First-principles data

At the r²SCAN+rVV10 level, glassy Si-Ba-Mg-O-N (cation ratio Si:Ba:Mg = 72:19:9, N/(N+O) = 0.59) (remark: a learned potential made the glass) shows a harmonic c_V at 100 K of 0.194 J g⁻¹ K⁻¹, a harmonic c_V at 150 K of 0.299 J g⁻¹ K⁻¹, a harmonic c_V at 200 K of 0.391 J g⁻¹ K⁻¹, a harmonic c_V at 250 K of 0.469 J g⁻¹ K⁻¹, a harmonic c_V at 300 K of 0.533 J g⁻¹ K⁻¹ and a harmonic c_V at 400 K of 0.627 J g⁻¹ K⁻¹.
According to PBEsol+D3(BJ), zinc blende AlSb (+2% uniaxial strain along [110], other dimensions held) (remark: without LO-TO splitting) has a highest-frequency Γ mode without LO–TO splitting of 324 cm^-1. In the lab, unstrained AlSb (F-43m) shows a highest zone-centre phonon of 319 cm⁻¹ (infrared reststrahlen reflectivity).
According to r²SCAN+U, Li4AgCu3F12 (lithium silver copper fluoride) (Im-3) has a V_zz at the F nucleus of 10.3 ×10²¹ V/m² and an EFG asymmetry (F) of 0.07.
At the HSE06 level, ceria (CeO2) (Fm-3m) shows a static dielectric constant ε_0 of 27.8. Experiment gives it a static permittivity of 21.2.